Simulation summary

V3MoSe8 (space group Pm) was studied in r²SCAN+rVV10, where its avg. Bader vol. (V) equals 9.9 Å3, its avg. Bader vol. (Mo) equals 14.0 Å3 and its avg. Bader vol. (Se) equals 25.2 Å3. Within PET-OMat-S (machine-learned potential), Cu<sub>3</sub>AuAl<sub>4</sub> (space group #123) (remark: doubtful: it relaxed to a cell whose proportions differ from the given one's by over 8%) is found to have a cell volume per atom of 14.1 Å3/atom. A random substitutional alloy of MgCr<sub>0.75</sub>Mo<sub>0.25</sub>O<sub>4</sub> (space group #12) was studied in HSE06 hybrid DFT, where its calculated electronic band gap E<sub>g</sub> with SOC included equals 3.85 eV and its calculated band gap bowing parameter equals 1.55 eV. Within r²SCAN+U, CoSiF6 (space group R-3) is found to have a first-neighbor distance r(Si–F) of 1.69 Å and a first-neighbor distance r(Co–F) of 2.04 Å. Y<sub>3</sub>Rh<sub>2</sub>Sn (space group #123) was studied in r2SCAN meta-GGA, where its avg. Bader vol. (Y) equals 15.6 Å3, its avg. Bader vol. (Rh) equals 26.4 Å3 and its avg. Bader vol. (Sn) equals 33.5 Å3. Within DFT (PBEsol), CsK<sub>2</sub>AgO<sub>2</sub> (space group #139) is found to have a compression modulus of 32 GPa. LaRuSiO<sub>5</sub> (space group #15) was studied in r2SCAN meta-GGA, where its total magnetic moment per atom equals 0.00 Bohr magnetons per atom. Within r²SCAN+rVV10, Ra<sub>2</sub>AgBr<sub>6</sub> (space group #14) is found to have an EFG V<sub>zz</sub> (Ag) of -5.33 ×10²¹ V/m², a η<sub>Q</sub>(Ag) of 0.15, an EFG V<sub>zz</sub> (Ra) of 7.72 ×10²¹ V/m² and a η<sub>Q</sub>(Ra) of 0.72. Within r²SCAN+rVV10, the 119Sn Mössbauer spectrum of Ni2SnTe2 (space group P63/mmc) is found to have an isomer shift (IS) at the Sn site relative to CaSnO<sub>3</sub> or SnO<sub>2</sub> of 1.95 mm/s, a Sn quadrupole splitting of -1.20 mm/s, an EFG V<sub>zz</sub> (Sn) of 14.5 ×10²¹ V/m² and a η<sub>Q</sub>(Sn) of 0.00. Na<sub>3</sub>POSe<sub>3</sub> (space group #36) was studied in r2SCAN meta-GGA, where its calculated min. direct gap equals 2.46 eV. Within r²SCAN with HSE06 band edges, the point defect K<sub>Ba</sub> in BaWO<sub>4</sub>-II (Wyckoff 4e, x = 0.5, y = 0.56, z = 0.85) is found to have a transition level ε(1+/0) measured down from the CBM of 4.25 eV, a transition level ε(0/1-) measured from the VBM of 1.15 eV and a transition level ε(0/1-) measured down from the CBM of 3.98 eV. Within r2SCAN meta-GGA, Sc<sub>12</sub>Pd<sub>6</sub>Bi (space group #204) is found to have an avg. Bader vol. (Sc) of 15.3 Å3, an avg. Bader vol. (Pd) of 29.8 Å3 and an avg. Bader vol. (Bi) of 42.9 Å3. La4Co2ZnCd2 (space group Pm) (-3% biaxial strain in the (001) plane) was studied in DFT (PBEsol), where its D(E) averaged from about 0.2 eV below to about 0.2 eV above E<sub>F</sub> equals 0.794 states/eV per atom, its elastic strain energy equals 9.543 meV atom⁻¹ and its avg. in-plane stress (+ = tension) equals -2.059 GPa. alpha-CoV2O6 (space group C2/m) was studied in r²SCAN+U, where its Néel temperature equals 6.4 K, its mean-field critical temperature equals 8.9 K, its Weiss temperature equals 5.1 K, its magnon bandwidth W equals 2.4 meV and its maximum spin-wave velocity equals 0.33 km s⁻¹. LaY<sub>5</sub>In<sub>3</sub> (space group #193) was studied in r2SCAN meta-GGA, where its total magnetic moment per atom equals 0.29 Bohr magnetons per atom. Within r2SCAN meta-GGA, Mg<sub>6</sub>PtZn<sub>5</sub> (space group #10) is found to have a plasma energy ħω_p of 6.51 eV, a √⟨v_F²⟩ of 10.2 ×10⁵ m/s, a figure of merit ρ<sub>0λ</sub> of 12.4 ×10⁻¹⁶ Ω m², a lowest Drude plasma frequency of 5.63 eV, a plasma frequency along the direction where it is highest of 7.08 eV and a resistivity–mean free path product along the best axis of 10.9 ×10⁻¹⁶ Ω m². C<sub>19</sub>H<sub>16</sub>O<sub>3</sub> (space group #2) was studied in r²SCAN+rVV10, where its conduction-band effective mass 12° off the bc-plane normal equals 4.1 m_e and its effective mass of electrons at an angle of 3° to the crystallographic b axis equals 7.0 m_e. Within r2SCAN meta-GGA, ZrGaSb (space group #43) is found to have a 4d orbital population per Zr atom (occupied states) of 3.3, an occupied Zr 4d band center relative to the Fermi level of -1.95 eV, a 4s orbital population per Ga atom (occupied states) of 1.3, an occupied Ga 4s band center relative to the Fermi level of -5.86 eV, a 4p orbital population per Ga atom (occupied states) of 2.1 and an occupied Ga 4p band center relative to the Fermi level of -3.19 eV. the Ca<sub>5</sub>Si<sub>3</sub>/Ge(100) metal-semiconductor junction was studied in r2SCAN meta-GGA, where its interfacial energy per unit area (γ<sub>int</sub>) equals -0.126 J m-2. Sn<sub>2</sub>Se<sub>3</sub> (space group #62) was studied in r²SCAN+rVV10, where its ∂E<sub>g</sub>/∂p equals -234 meV/GPa, its calculated volumetric deformation potential of the energy gap equals 4.39 eV and its bulk modulus under hydrostatic loading equals 18.8 GPa. Nb<sub>3</sub>RuPt<sub>2</sub> (space group #51) was studied in r2SCAN meta-GGA, where its total magnetic moment per atom equals 0.00 Bohr magnetons per atom. Within r2SCAN meta-GGA, Cu2FeGeSe4 (space group I-42m) is found to have a ΔE<sub>hull</sub> of 13 meV atom⁻¹, a cohesive energy of 3.63 eV per atom and a ρ<sub>calc</sub> of 5.48 g/cm³. Experiment gives Cu2FeGeSe4 (I-42m) a density of 5.47 g/cm³ (tetragonal, calculated from X-ray cell). Au8Al2Sn (space group C2/m) was studied in r2SCAN meta-GGA, where its plasma energy ħω_p equals 5.85 eV, its √⟨v_F²⟩ equals 9.74 ×10⁵ m/s, its figure of merit ρ<sub>0λ</sub> equals 14.9 ×10⁻¹⁶ Ω m², its lowest Drude plasma frequency equals 5.74 eV, its plasma frequency along the direction where it is highest equals 5.94 eV and its resistivity–mean free path product along the best axis equals 14.2 ×10⁻¹⁶ Ω m². Ag<sub>6</sub>Mo<sub>2</sub>O<sub>7</sub>ClF<sub>3</sub> (space group #156) was studied in r²SCAN shifted to the HSE06 gap, where its direct absorption onset at α = 1 μm⁻¹ equals 3.69 eV, its calculated energy difference ΔE (absorption onset minus band gap) equals 0.55 eV, its direct absorption onset at α = 10 μm⁻¹ equals 3.89 eV, its direct absorption coefficient at 589 nm equals 0.00 per μm and its theoretical maximum power conversion efficiency of a 0.5 μm thick solar cell from direct absorption equals 0.6 %. Co2Ni2CuRu2 (space group Pm) was studied in HSE06 hybrid DFT, where its calculated VBM–CBM gap equals 0.00 eV. Ti<sub>6</sub>MnAl<sub>3</sub> (space group #11) was studied in r2SCAN meta-GGA, where its maximum spin moment within an atomic sphere equals 3.56 Bohr magnetons. Ru<sub>3</sub>Ir (space group #25) was studied in r2SCAN meta-GGA, where its ρ × λ (worst axis) equals 5.93 ×10⁻¹⁶ Ω m². Li<sub>3</sub>TaO<sub>4</sub> (space group #31) was studied in HSE06 hybrid DFT, where its calculated min. direct gap equals 7.25 eV, its calculated electronic band gap E<sub>g</sub> with SOC included equals 7.01 eV and its calculated direct band gap with SOC equals 7.25 eV. Experimentally, Li3TaO4 (alloy, Fm-3m) has a smallest direct gap of 4.95 eV (diffuse reflectance) and a band gap of 4.65 eV. Sc<sub>2</sub>CuSe (space group #63) was studied in r2SCAN meta-GGA, where its shear modulus of elasticity equals 46.5 GPa, its Young's modulus (Y) equals 119 GPa, its Poisson's ratio equals 0.28, its ρ<sub>calc</sub> equals 5.05 g/cm³, its bulk modulus under hydrostatic loading equals 89.4 GPa and its universal anisotropy factor A<sub>U</sub> equals 0.94. Within DFT (PBEsol), HfNbC2 (space group R-3m) is found to have an electrical resistivity at 300 K of 18.0 μΩ·cm. Within r2SCAN meta-GGA, Mg9Si5 (space group R-3c) is found to have an electron effective mass in the ab plane of 0.34 m_e and an electron effective mass along c of 0.28 m_e. La3LuBiSb3 (space group Amm2) (-0.75% biaxial strain in the (001) plane) was studied in DFT (PBEsol), where its cell volume per atom equals 32.0 Å3/atom.